DFT results

compound; theory; volume per atom [Å^3/atom]; experiment
γ-CuTi-type AgZr; r²SCAN; 20.0; volume 19.85 Å³/atom (diffraction)